First-principles data

r2SCAN meta-GGA predicts that BaNbO2N (space group P4mm, No. 99) has an ε_s of 36. DFT (PBEsol) gives white tin (elemental tin) (+3% biaxial strain in the (001) plane) a lowest optical-branch frequency at the BZ center (negative for an imaginary mode) of 36.00 cm^-1, a basal-plane ρ_e-ph at 300 K of 10.66 uOhm cm, a phonon-limited electrical resistivity ρ_c at 300 K of 14.13 uOhm cm, an e-ph coupling constant of 0.881 and a 300 K electron mean free path of 7.541 nm. When unstrained Sn (I41/amd) is measured, the electron–phonon coupling constant is 0.6 (by McMillan's formula, inverted McMillan formula from Tc and the Debye temperature). When unstrained Sn (tetragonal, I41/amd) is measured, the resistivity is 13.3 μΩ cm (along c, 298 K). When unstrained Sn (β, I41/amd) is measured, the resistivity is 9.9 μΩ cm (single crystal, in the basal plane, 298 K). DFT (PBE) gives NiAs-type CuSn a DOS within ~0.2 eV of E_F of 0.330 states/eV per atom and a Fermi velocity averaged over the Fermi surface of 11.53 10⁵ m/s. r2SCAN meta-GGA predicts that VRe3Ni2 (space group Pm) (no spin) has an average volume per atom of 13 A^3/atom. r2SCAN meta-GGA predicts that Na2Ta3W6H11 (space group Imm2, No. 44) has a ρ_calc of 12.33 g cm⁻³, a cohesive energy of 4.64 eV per atom and a density of states at the Fermi level of 0.18 per eV per atom. DFT-LDA gives Hf3VS8 (space group P-3m1) (-2% biaxial strain in the (0001) plane) a magnetic moment per atom of 0.1 μB/atom. G₀W₀@r²SCAN gives Sr2AlSbO6 (space group Fm-3m) a calculated direct–fundamental quasiparticle gap difference (G₀W₀, electron–hole interaction neglected) of 0.00 eV. r²SCAN+rVV10 predicts that NaSiBO4 (space group R3c, No. 161) (remark: without LO-TO splitting) has a highest-frequency Γ mode without LO–TO splitting of 1180 cm^-1.